| Crystal | Space group | Case | lab value | Theory | Resistivity from phonons at 300 K (in the basal plane) [μΩ cm] | Resistivity from phonons at 300 K (along c) [μΩ cm] | Electron-phonon coupling constant λ | Electrons' mean free path at 300 K [nm] |
|---|---|---|---|---|---|---|---|---|
| CdAg | P4/nmm | on the lattice of AuAg | unstrained CdAg (Pm-3m): resistivity = 6.6 μΩ cm (298 K) | r²SCAN | 3.100 | 3.313 | 0.237 | 29.51 |
| LaMg₂Ag₄ | I4/mmm | on the lattice of SrMg2Ag4 | - | r²SCAN | 22.18 | 19.17 | 0.443 | 7.031 |
| beta-Sn | I41/amd | - | resistivity = 9.9 μΩ cm (tetragonal, single crystal, in the basal plane, 293 K), resistivity = 13.3 μΩ cm (tetragonal, along c, 298 K), electron–phonon coupling constant = 0.6 (by McMillan's formula, inverted McMillan formula from Tc and the Debye temperature) | r²SCAN | 9.687 | 17.59 | 0.828 | 8.360 |
| HfRh6Ga | P4/mmm | - | - | r²SCAN | 25.92 | 24.61 | 0.384 | 4.681 |
| Y₃AgAl₅ | P6̄2m | - | - | r²SCAN | 35.76 | 38.90 | 0.314 | 7.369 |
| Hf₂TiAg | P4/mmm | - | - | r²SCAN | 47.39 | 91.01 | 0.512 | 3.472 |
| HfRu₂Ti | P4/mmm | - | - | GGA-PBEsol | 5.940 | 5.850 | 0.142 | 34.38 |
| AuAg₃ | P6̄m2 | - | - | GGA-PBEsol | 2.436 | 2.936 | 0.175 | 35.31 |